Q: What does DFT (r2SCAN) give for herderite (CaBe(PO4)F)?
A: The cv at 298 K is 0.781 kJ/(kg K).

Q: What does r2SCAN+U give for NaFe3(SO4)2(OH)6 in C2?
A: The ΘCW is -443 K.
When NaFe3(SO4)2(OH)6 (jarosite, R-3m) is measured, the Curie-Weiss temperature is -825 K (DC magnetic susceptibility).

Task: estimate the TASK result for ScBiO2I2 in P4mm (remark: doubtful).
Answer: reciprocal of the direction-averaged inverse hole effective mass 0.629 m_e

Q: What does DFT (r2SCAN) give for MnAl2Ge in Cmcm?
A: The calculated density is 5.06 g/cc, the formation energy with respect to competing phases is 103 meV/atom, the E_coh per atom is 3.67 eV atom⁻¹ and the electronic DOS g(EF) is 0.15 per eV per atom.

Q: What does DFT (r2SCAN) give for a (101)-oriented surface of HfTaB3 in Cmcm?
A: The work function is 4.09 eV.

Task: estimate the DFT (r2SCAN) result for sodium zinc orthophosphate in I-4.
Answer: minimum phosphorus–oxygen bond distance d_min 1.54 angstrom, minimum zinc–oxygen bond distance d_min 1.95 angstrom and minimum sodium–oxygen bond distance d_min 2.31 angstrom

Task: estimate the r2SCAN+SOC result for VGe2 in Fddd.
Answer: theoretical maximum energy product 9 kJ/m³ and spin contribution to the magnetization 0.21 T

Q: What does r2SCAN+rVV10 give for VB2(10-12) [P6/mmm] deposited on Ti3AlC(100) [Pm-3m]?
A: The work of separation (WoS) is 4.67 J/m2, the shortest interatomic distance across the interface is 1.62 angstrom and the contact potential difference Φ(VB2) − Φ(Ti3AlC) is -0.590 eV.

Q: What does r2SCAN+SOC give for free holes in AgGe2BO6 in C2/c (remark: The holes are so heavy that they may hop rather than move in bands, which the calculation assumes)?
A: The absolute Seebeck coefficient S(T = 900 K) at doping level N = 1e+18 cm⁻³ is 851 uV/K, the absolute Seebeck coefficient S(T = 900 K) at doping level N = 1e+19 cm⁻³ is 652 uV/K, the absolute Seebeck coefficient S(T = 900 K) at doping level N = 1e+20 cm⁻³ is 454 uV/K and the absolute Seebeck coefficient S(T = 900 K) at doping level N = 1e+21 cm⁻³ is 252 uV/K.

Q: What does DFT (r2SCAN) give for MgSc2Zr3N6 in C2/m?
A: The elastic constant C44 is 163 GPa, the elastic constant C55 is 165 GPa, the elastic constant C66 is 168 GPa, the elastic constant C15 is 1.8 GPa, the elastic constant C25 is 1.7 GPa and the elastic constant C35 is 10.2 GPa.

Q: What does DFT (r2SCAN) give for Sc6MgAl5 in Cmmm?
A: The G is 48.1 GPa, the elastic modulus is 119 GPa, the Poisson's ratio is 0.24, the calculated density is 3.01 g/cc, the bulk modulus −V(∂P/∂V) is 76.9 GPa and the elastic anisotropy (universal index) is 4.3.

Task: estimate the r2SCAN+SOC result for LaCuMgSe3 in P2_1/m (remark: The undoped crystal's own electrons and holes change the coefficient by 10 μV/K or more up to 10¹⁸ per cm³ at 900 K, and the second set's often at heavier doping and lower temperature too. Those values hang on the gap, and on giving electrons and holes the same relaxation time. r2SCAN usually makes a gap too narrow. HSE06 gives these bands a gap of 1.49 eV).
Answer: intrinsic carrier conc. (T = 600 K) 6.3e+15 cm⁻³ and intrinsic carrier conc. (T = 900 K) 2.9e+17 cm⁻³

Q: What does DFT (r2SCAN) give for Mg3Pt2In in Fd-3m?
A: The minimum magnesium–platinum bond distance d_min is 2.65 angstrom and the minimum platinum–indium bond distance d_min is 2.78 angstrom.

Task: estimate the r2SCAN, at 300 K with vibrations result for BaCa2MgSi2O8 in P-3.
Answer: r2SCAN volume at 300 K including vibrational effects 12.56 Å^3/atom
Experimentally, it has a volume of 12.38 Å³/atom (diffraction).

Task: estimate the DFT (r2SCAN) result for VMn2As in Fm-3m.
Answer: V-3d N(EF) per eV per V atom 1.05, Mn-3d N(EF) per eV per Mn atom 0.84, As-4s N(EF) per eV per As atom 0.12 and As-4p N(EF) per eV per As atom 0.11

Task: estimate the r2SCAN+rVV10 result for strontium selenogallate in Cccm.
Answer: mean onsite force constant of the strontium atoms 57 N/m, mean onsite force constant of the gallium atoms 162 N/m and mean onsite force constant of the selenium atoms 118 N/m